Calculated properties

Within DFT-r2SCAN, K2CaThTe4 (space group P2/m) is found to have a r2SCAN gap without SOC of 1.70 eV.
Ba3LaInS6 (space group R-3c) was studied in DFT-r2SCAN, where its r2SCAN gap without SOC equals 2.82 eV.
Within DFT-r2SCAN, Ba3Al10GeO20 (space group No. 12) is found to have a r2SCAN gap without SOC of 5.24 eV.
Ba2OSe (space group Pnma) was studied in DFT-r2SCAN, where its r2SCAN gap without SOC equals 2.40 eV.
As measured, NaSb3F10 (P63) has a band gap of 5.0 eV. Within DFT-r2SCAN, NaSb3F10 (space group No. 173) is found to have a r2SCAN gap without SOC of 5.50 eV.
Rb2KAlP2 (space group Ibam) was studied in DFT-r2SCAN, where its r2SCAN gap without SOC equals 1.31 eV.
C4H8MgN2O8S (space group No. 2) was studied in DFT-r2SCAN, where its r2SCAN gap without SOC equals 3.59 eV.
Ba4Sr2Y3Sb3O18 (space group No. 1) was studied in DFT-r2SCAN, where its r2SCAN gap without SOC equals 4.73 eV.